Q: What does LDA give for WMnAl (I4mm)?
A: The cell volume per atom is 13 Å3/atom.

Q: What does r2SCAN give for CaCeLi6O6 (P-31c, no. 163)?
A: The modulus of the oxygen nuclear quadrupole coupling e²Qq/h is 0.944 MHz and the max. NQR freq. (O) is 0.271 MHz.

Q: What does r²SCAN+SOC give for F2H3K3O8S2 (C2, no. 5)?
A: The r²SCAN energy gap with spin-orbit interaction is 6.40 eV.

Q: What does r2SCAN give for the Si_{In}–Si_{In} center in CuAu-I ordered In0.5Ga0.5As (alloy in an ordered configuration)?
A: The Eb (positive if bound) for (Si_{In}-Si_{In}) (q = +2) from Si_{In} (q = +1) + Si_{In} (q = +1) is -0.29 eV.

Task: estimate the r2SCAN result for BrO3Rb (R3m, no. 160).
Answer: enthalpy of formation -0.7 eV/atom
In the lab, BrO3Rb (R3m) shows a formation enthalpy of -367 kJ/mol (at 298 K, from a table of recommended values).

Task: estimate the r2SCAN result for recoil-free γ-ray resonance absorption by tin-119 in KO12P3Sn4 (R3c, no. 161).
Answer: mean IS (vs. CaSnO3 or SnO2) 2.98 mm/s

Q: What does r²SCAN+rVV10 give for MgZnTe2 (Pna21)?
A: The rms displacement of Mg along the a axis at 298 K is 0.136 Å, the root-mean-square displacement of magnesium atoms along b at 298 K is 0.133 Å, the 298 K rms displacement ⟨u_c²⟩^(1/2) of magnesium atoms is 0.136 Å, the rms displacement of Zn along the a axis at 298 K is 0.131 Å, the root-mean-square displacement of zinc atoms along b at 298 K is 0.133 Å and the 298 K rms displacement ⟨u_c²⟩^(1/2) of zinc atoms is 0.133 Å.

Q: What does r2SCAN give for Ga4La2Pt5 (Fmmm, no. 69)?
A: The D(EF) is 0.43 per eV per atom.

Task: estimate the r²SCAN+rVV10 result for Br5CaRbZn (C2/c, no. 15).
Answer: b-axis electron effective mass 0.40 mₑ, [101]-direction electron mass 0.40 mₑ and me* (3° from [10−1]) 0.46 mₑ

Q: What does r²SCAN+rVV10 with HSE06 band edges give for the Hg_{Cd} defect in CdHg2MgTe4 (I-42m, no. 121) (at the chemical potential limit most favorable to the defect)?
A: The charge-state +2 formation energy (EF at the VB maximum) is 0.44 eV and the charge-state 0 formation energy (EF at the VB maximum) is 0.01 eV.

Task: estimate the r2SCAN result for CoW2 (I4/mcm, no. 140).
Answer: worst-axis resistivity scaling figure of merit ρ0 × λ 16.1 ×10⁻¹⁶ Ω m²

Q: What does r2SCAN give for Ti8NiSn2 (Cm)?
A: The worst-axis resistivity scaling figure of merit ρ0 × λ is 62.4 ×10⁻¹⁶ Ω m² and the transport spin polarization Pt is -30 %.

Q: What does r2SCAN give for Li2O3Pb (C2/c, no. 15)?
A: The me* (11° from [101]) is 0.33 mₑ, the b-axis electron effective mass is 0.39 mₑ and the me* (11° from [10−1]) is 0.43 mₑ.

Task: estimate the MACE-MPA-0 (machine-learned potential) result for Al2As3In4N3 (P3m1, no. 156).
Answer: cell volume per atom 20 Å3/atom

Q: What does r²SCAN with HSE06's shift give for a-Al0.69Ba0.17Hf0.14Ox (remark: a learned potential made the glass)?
A: The calculated band gap energy by the Tauc method is 5.78 eV and the refractive index (633 nm) is 1.727.

Q: What does HSE06+SOC give for NbP2 (C2/m)?
A: The intrinsic carrier concentration at 300 K is 4.1e+19 cm⁻³, the intrinsic carrier concentration at 600 K is 6.6e+19 cm⁻³ and the intrinsic carrier concentration at 900 K is 1.1e+20 cm⁻³.

Task: estimate the PBEsol result for LaMgNi2 (R-3m, no. 166).
Answer: softest optical mode frequency at q = 0 (negative if unstable) 90.89 cm^-1, phonon-limited basal-plane resistivity at 300 K 22.19 μΩ cm, phonon-limited resistivity along the c axis at 300 K 49.97 μΩ cm, electron-phonon coupling constant λ 0.351 and electron MFP at 300 K 5.368 nm

Task: estimate the r2SCAN result for Pd5Sn2Y (Immm, no. 71).
Answer: elastic modulus c44 34.8 GPa, elastic modulus c55 15.3 GPa and elastic modulus c66 48.5 GPa

Q: What does r2SCAN give for O9Rb6Te2 (C2/c, no. 15)?
A: The incompressibility is 30 GPa.

Q: What does PBEsol+DMFT give for CrLiNaSe4Ti (P2/m, no. 10) (1/1 SL)?
A: The largest long-lived d-shell local moment in the paramagnetic state is 3.404 Bohr magnetons and the maximum equal-time d-shell moment is 3.596 Bohr magnetons.

Task: estimate the rev-vdW-DF2 result for AlSi8S (P-3m1).
Answer: cell volume per atom 21 Å3/atom

Task: estimate the r²SCANh result for GeNdO6Ta (P312, no. 149).
Answer: high-frequency dielectric constant 3.87, lowest optical phonon frequency at Γ 95 cm^-1 and max. Gamma-point phonon frequency (incl. LO/TO splitting) 778 cm^-1

Q: What does r2SCAN give for Au2Cu2Sn (P4/mbm, no. 127)?
A: The average atomic basin volume of copper from Bader analysis is 11.4 Å3, the average atomic basin volume of gold from Bader analysis is 20.1 Å3 and the average atomic basin volume of tin from Bader analysis is 19.0 Å3.

Q: What does r2SCAN give for the (001) face of Ni2Sc3Si4 (Pnma, no. 62) (terminated by Si (out of NiSi) over Sc, Ni, Sc, Sc, Si, Si, Si, Si, Sc, Sc, Ni, Sc, Si, NiSi, NiSi, Si, Sc, Ni, Sc, Sc, Si, Si, Si, Si, Sc, Sc, Ni, Sc, Si, NiSi and Ni (out of NiSi))?
A: The vacuum work function is 3.5 eV.